DFT results

Compound	Space group	Case	observed	Functional	Remark	Result
NaCmCl₄	P1̄	-	-	r²SCAN+rVV10	-	calculated smallest direct band-gap energy Eg,dir 4.03 eV
quasi-skutterudite Ca₃Rh₄Sn₁₃	-	-	-	r2SCAN meta-GGA	-	dNN(Rh–Sn) 2.67 Å; Sn–Sn nearest-neighbor distance 3.00 Å; dNN(Ca–Sn) 3.42 Å
Li(100)/Zr₅Te₆(112̄0) junction	-	-	-	r²SCAN+rVV10	-	work of separation 1.26 J m-2; minimum distance across the interface d_min 2.57 Å; interfacial contact potential -0.631 eV
Ge0.875Sn0.125/Si0.5Ge0.5 on Si0.5Ge0.5(001)	-	-	-	HSE06 + SOC	-	conduction-band edge of Si₀.₅Ge₀.₅ above that of Ge₀.₈₇₅Sn₀.₁₂₅ -0.105 eV; valence-band edge of Ge₀.₈₇₅Sn₀.₁₂₅ above that of Si₀.₅Ge₀.₅ 0.779 eV; calculated bandgap of Si₀.₅Ge₀.₅ 0.968 eV
CaCuScSeS2	Cmcm	-	-	r2SCAN meta-GGA	-	E above hull 33 meV atom⁻¹; E_coh 4.81 eV per atom; crystallographic density Dx 4.00 g/cm^3
ScPSe₃S	P1̄	-	-	r²SCAN+rVV10	without LO-TO splitting	top zone-centre optical mode 527 cm⁻¹
Al4GaSb4As	Imm2	-	-	DFT (PBEsol)	-	mean atomic volume 27.7 Å³ per atom
CoRh2Ir	I-4m2	-	-	r2SCAN meta-GGA	-	electric field gradient Vzz at Co 4.33 ×10²¹ V/m²; EFG asymmetry (Co) 0.00; modulus of the cobalt nuclear quadrupole coupling e²Qq/h 44.0 MHz; highest zero-field quadrupole resonance frequency of the Co nuclei 9.42 MHz
PtNiAl₂	I4̄m2	-	-	SevenNet-0 (machine-learned potential)	-	energy per atom referenced to the Fm3̄m structure 62.81 meV atom⁻¹
A15 Mo(001)	-	10.6 Å film	Mo (bcc, Im-3m): mean surface energy = 2.2 J/m²	r2SCAN meta-GGA	-	surface energy per unit area 3.04 J m-2
MgZrZn	P4/nmm	-	-	HISS	-	electronic DOS in a window of about ±0.2 eV centered on the Fermi energy 0.450 states/eV per atom
K₂Ca₂Si₂O₇	P3̄1m	-	-	r2SCAN meta-GGA	-	net magnetization 0.00 μB/atom
ZrRh₄Si₂	Pnma	-	-	r2SCAN meta-GGA	-	orbital-resolved DOS at EF for Zr 4d (eV⁻¹ per Zr atom) 0.67; orbital-resolved DOS at EF for Rh 4d (eV⁻¹ per Rh atom) 0.43; orbital-resolved DOS at EF for Si 3p (eV⁻¹ per Si atom) 0.20
Ag₂CdGeSe₃Te	Cm	+1% uniaxial strain along [100], other dimensions held	-	DFT (PBEsol)	-	E(ε) − E(0) 0.479 meV atom⁻¹; uniaxial tensile stress (negative in compression) 0.792 GPa
BiSbTe3	P2/m	interstitial Bi	-	r²SCAN+rVV10 with HSE06 band edges	further charges may be stable	zero-phonon line for hole capture in charge state +1 0.46 eV; relaxation energy for hole capture in charge state +1 0.37 eV; ⟨ħω⟩ (h⁺ capture, initial q = +1) 9 meV; lower-bound Huang-Rhys factor for capture of a hole by the defect with charge +1 41.2; crossing-point barrier for nonradiative multiphonon hole capture by the center in charge state +1 0.00 eV
BaAuH₂	P2₁/c	-	-	r2SCAN meta-GGA	-	E above hull 15 meV atom⁻¹; E_coh 3.07 eV per atom; crystallographic density Dx 7.52 g/cm^3; ΔEf with SOC -0.535 eV per atom
normal spinel MgAl₂O₄	-	-1.5% uniaxial strain along [111]	unstrained MgAl2O4 (Fd-3m): volume = 9.42 Å³/atom (diffraction)	rigid-ion Morse (force field)	-	mean atomic volume 9.3 Å³ per atom
CaSnO3	Cmcm	-	CaSnO3 (Pm-3m): volume = 10.97 Å³/atom (diffraction)	DFT (PBEsol)	-	mean atomic volume 12.2 Å³ per atom
MgV₈O₂₀	Pm	-	-	r²SCAN+U+rVV10	-	root-mean-square displacement of oxygen atoms along a at 298 K 0.111 Å; u_rms(O) along b at 298 K 0.104 Å; u_rms of O along c at 298 K 0.121 Å
Sc₄RhZn₂Ga	R3̄m	-	-	r2SCAN meta-GGA	-	Sc 3d orbital occupancy per atom 2.0; DOS-weighted average of E − EF over occupied Sc 3d states -1.89 eV; Rh 4d orbital occupancy per atom 8.4; DOS-weighted average of E − EF over occupied Rh 4d states -2.76 eV; Zn 3d orbital occupancy per atom 9.9; DOS-weighted average of E − EF over occupied Zn 3d states -7.41 eV
RbCuInF6	Imma	-	-	r²SCAN+U	-	electric field gradient Vzz at Rb -1.00 ×10²¹ V/m²; EFG asymmetry (Rb) 0.95; modulus of the rubidium nuclear quadrupole coupling e²Qq/h 3.21 MHz; highest zero-field quadrupole resonance frequency of the Rb nuclei 1.83 MHz; electric field gradient Vzz at Cu 28.5 ×10²¹ V/m²; EFG asymmetry (Cu) 0.01
Sn₄GeSi₃	R3m	-	-	GFN1-xTB (tight binding)	-	mean atomic volume 27.8 Å³ per atom
Al₃P₂As	I4̄m2	+0.5% biaxial strain in the (001) plane	-	DFT-LDA	-	E(ε) − E(0) 0.403 meV atom⁻¹; average of the two in-plane principal stresses (tension taken as positive) 0.607 GPa
BaGaSnH	P3m1	-	-	r2SCAN meta-GGA	-	dimensionless Fröhlich coupling strength for electrons 0.093; polaron binding energy for electrons 3.1 meV; polaronic electron mass 0.044 m_e; hole Fröhlich coupling constant 0.162; E_bind of the hole polaron 5.5 meV; polaron effective mass mp* (holes) 0.19 m_e
MnPd₂O₆	Pnnm	-	-	r²SCAN shifted to the HSE06 gap	-	calculated excess of the optical onset over the energy gap 0.28 eV; photon energy hν at the 10 per micron onset of direct absorption 1.78 eV; α at 589 nm (direct transitions only) 27 per μm; ideal solar cell efficiency for a 0.5 μm thick absorber with direct absorption only 27.4 %
NaAlO2	Pna21	electrons	-	HSE06 + SOC	-	maximum S²σ/τ at 300 K 2.8 ×10¹⁰ W/(m K² s); maximum S²σ/τ at 600 K 7.7 ×10¹⁰ W/(m K² s); maximum S²σ/τ at 900 K 14 ×10¹⁰ W/(m K² s)
Rh₂FeSb	I4/mmm	-	-	r2SCAN meta-GGA	-	Sb 5p orbital occupancy per atom 3.4; DOS-weighted average of E − EF over occupied Sb 5p states -5.26 eV
FrLaNb₂O₇	P4/mmm	-	-	r2SCAN meta-GGA	-	electric field gradient Vzz at Nb -6.26 ×10²¹ V/m²; EFG asymmetry (Nb) 0.00; modulus of the niobium nuclear quadrupole coupling e²Qq/h 48.5 MHz; highest zero-field quadrupole resonance frequency of the Nb nuclei 8.08 MHz
VPd₂Au₂	I4/mmm	-	-	r2SCAN meta-GGA	-	L* 84; CIELAB a* -2; b* 7; CIELAB chroma 7
C₃H₆N₆O₅	P2₁/c	-	-	HSE06+D3(BJ)	doubtful	electron band mass 7.02 m_e
CrSn₂F₁₁	Iba2	-	-	r²SCAN+U	-	F 2p orbital occupancy per atom 5.6; occupied F 2p band centre relative to the VBM -3.10 eV
CuNi9O10	P-1	-	-	r²SCAN+U+rVV10	-	shear modulus μ 93 GPa; E 244 GPa